Simulation summary

Formula & Symmetry & System & Functional & Remark & Result & experimental value \\
\hline
Sc2Co2Si & No. 15 & (010) face, film 10.0 angstroms in thickness & HSE06 & - & vacuum work function 3.8 eV & - \\
Fe5Ir & No. 65 & - & r2SCAN & - & shear modulus G 82 GPa & - \\
Rb2AuAgSe2 & No. 12 & - & r2SCAN & - & static k value 8 & - \\
CoRh2 & No. 8 & - & PBEsol+DMFT at 600 K with a fixed double counting, paramagnetic & - & gap in the paramagnetic DMFT spectral function 0.0 eV; m*/m_DFT from DMFT 2.03; DMFT electronic specific heat coefficient per formula unit 32.5 mJ/(mol K²); highest DMFT-calculated instantaneous local moment along the quantization axis 1.80 μB; maximum single-axis long-lived local moment of the paramagnetic phase from DMFT 1.15 μB & - \\
Hf2CuAl & No. 123 & - & r2SCAN & - & formation energy -0.2 eV atom⁻¹ & - \\
NaAgC2N2 & No. 166 & - & HSE06 & - & calculated bandgap 3.6 eV & - \\
LaMgAl11O19 & No. 186 & - & HSE06 & - & calculated smallest direct gap 6.87 eV; calculated E_gap with SO coupling 6.82 eV & - \\
Pt7Cu & Fm-3m & - & GFN1-xTB (tight binding) & - & lowest ω_opt(Γ) (< 0 if imaginary) 70.91 cm^-1 & - \\
Ag2Cu2O2(SeO3) & P21/m & - & r2SCAN+rVV10 & - & formation energy -0.6 eV atom⁻¹ & - \\
defect zincblende Si3P4 & - & aluminum on the silicon site & r2SCAN with HSE06 band edges & - & (0/-) thermodynamic transition level above the valence band edge 0.04 eV; (0/-) thermodynamic transition level below the conduction band edge 0.98 eV & - \\
HgGeI4 & No. 12 & - & r2SCAN+rVV10 & - & in-plane me* 0.43 m_0; conduction-band density-of-states effective mass 0.76 m_0; effective density of states for electrons at T = 300 K 1.6e+19 cm⁻³; ΔE to next CB 1.96 eV; hole effective mass 0.91 m_0; effective hole mass in the layer plane 0.81 m_0 & - \\
beta-MgMoO4 & No. 12 & - & revPBE+D3 & D3 may have made this false & calculated smallest direct gap 3.73 eV & optical gap = 4.97 eV (the energy at which the edge's Urbach tails converge, from 100 to 500 K, by optical absorption, on a single crystal) \\
WPt2Co & No. 40 & - & r2SCAN & - & density of states N(E) averaged over approximately EF ± 0.4 eV 0.652 states/eV per atom; DOS spin polarization near EF 5.78 %; highest spin moment of any atom 1.645 μB & - \\
interface of In0.5625Al0.4375As with AlAs0.5Sb0.5 on a (001) In0.5625Al0.4375As substrate & - & - & HSE06 with spin–orbit coupling & - & conduction band offset of AlAs0.5Sb0.5 with respect to In0.5625Al0.4375As 0.480 eV; valence band offset of In0.5625Al0.4375As with respect to AlAs0.5Sb0.5 -0.200 eV; calculated Eg(In0.5625Al0.4375As) 1.286 eV; calculated Eg(AlAs0.5Sb0.5) 1.566 eV & - \\
CaAgGa6 & No. 123 & - & r2SCAN & - & Drude plasma energy ħΩ_p 5.35 eV; √⟨v_F²⟩ 8.96 ×10⁵ m/s; ρλ 16.5 ×10⁻¹⁶ Ω m²; minimum plasma energy ħω_p 3.66 eV; plasma frequency along the direction where it is highest 6.03 eV; resistivity × MFP along the best axis 13.2 ×10⁻¹⁶ Ω m² & - \\
LiLuS2 & R-3m & -4.5% biaxial strain in the (0001) plane, other dimensions held & TM & - & me* 0.37 m_0 & - \\
GdPd2Si & Pnma & - & r2SCAN & - & Pd quadrupolar coupling constant CQ (absolute value) 107 MHz; maximum palladium nuclear quadrupole resonance (NQR) frequency 29.4 MHz; electric field gradient Vzz at Si 1.80 ×10²¹ V/m²; Si-site field-gradient asymmetry parameter 0.87 & - \\
BaMg3Ag & No. 11 & - & r2SCAN & - & reflectivity at 450 nm 68 %; reflectivity at 550 nm 69 %; reflectivity at 633 nm 69 %; reflectivity at 650 nm 70 % & - \\
Nb3Si(100) on top of TlF(100) & - & - & r2SCAN+rVV10 with HSE06 band edges & this method failed a lab check: a barrier's change between two metals on one substrate & n-type SBH 0.75 eV; p-type SBH 2.74 eV & - \\
CsNa2BiBr6 & R3 & - & r2SCAN with spin–orbit coupling & - & spin-orbit-induced spin splitting in the valence band 120 meV; split-off gap in the conduction band 1.66 eV; conduction band spin-splitting energy 89 meV & - \\
HfZr2Bi3 & Cmcm & - & r2SCAN+rVV10 & metallic, and in good metals electrons carry most of the heat & K/G 1.67; compressional wave velocity 3.92 km s⁻¹; transverse acoustic velocity 2.26 km s⁻¹; average sound velocity 2.51 km s⁻¹; TD 257 K; minimum phonon thermal conductivity 0.55 W/m·K & - \\
SrI2 & No. 62 & - & r2SCAN with spin–orbit coupling & - & spin-orbit-induced spin splitting in the valence band 0.00 meV; valence-band spin-splitting strength αv 0.00 eV Å; conduction band spin-splitting energy 0.00 meV; spin-splitting coefficient α for conduction electrons 0.00 eV Å & - \\
Ba2PdAu3Ga4 & No. 115 & neutral gallium vacancy (site 2 of 3), 30-atom supercell, referenced to the pure elements & HSE06 & doubtful: it includes the strain energy of another functional's geometry & defect formation energy 1.0 eV & - \\
Li4In3RhO8 & No. 166 & - & r2SCAN & - & number of 2p electrons per oxygen atom in filled states 5.0; mean energy of the filled oxygen 2p states measured from the valence band edge -3.11 eV & - \\
InS & P-3m1 & - & r2SCAN+rVV10 & - & ρ_calc 4.63 g/cc; E_compound − E_competing phases 20 meV/atom; atomisation energy per atom 3.55 eV atom⁻¹ & InS (orthorhombic, Pnnm): density = 5.2 g/cm³ (298 K) \\
TlAgPu2Cl8 & No. 10 & - & r2SCAN+rVV10 & - & closest Ag–Cl contact distance 2.67 Å; closest Pu–Cl contact distance 2.67 Å; closest Tl–Cl contact distance 3.06 Å & - \\
Sr2LaCu3O6 & No. 63 & - & r2SCAN & the magnetic order is undecided & net magnetization 0.2 μB per atom & - \\
Na2UHf2Te6 & No. 12 & - & r2SCAN+rVV10 & - & closest Hf–Te contact distance 2.91 Å; closest U–Te contact distance 3.10 Å; closest Na–Te contact distance 3.14 Å & - \\
CaZn2P2 & No. 164 & - & r2SCAN+rVV10 & - & maximum M2 (longitudinal acoustic mode) 8.68 10⁻¹⁵ s³/kg; highest value of the Brillouin figure n⁷p²/(ρv) 608 10⁻⁹ m² s/kg; pressure coefficient of the mean refractive index 2.36 10⁻³ per GPa; highest photoelastic stress coefficient 19.95 per TPa & - \\
B2NP & No. 26 & (110) face, film 5.0 angstroms in thickness & HLE17 & - & surface IP 6.8 eV & - \\
C4H6N7NaO2 & No. 14 & hydrogen vacancy, Wyckoff 4e, x = 0.49, y = 0.59, z = 0.25 & HSE06 & - & (+/0) thermodynamic transition level above the valence band edge 2.90 eV; (+/0) thermodynamic transition level below the conduction band edge 2.13 eV; (0/-) thermodynamic transition level above the valence band edge 4.37 eV; (0/-) thermodynamic transition level below the conduction band edge 0.66 eV & - \\
ZnCo3(P2O7)2 & P21/c & - & r2SCAN+U & - & maximum local spin magnetic moment μ_spin within a sphere 2.62 μB; average spin splitting in the highest 1 eV of occupied states 0.013 eV; avg. spin splitting (CBM to CBM + 1 eV) 0.007 eV; E(best non-AM order) − E(best AM order) 0.6 meV per magnetic atom & - \\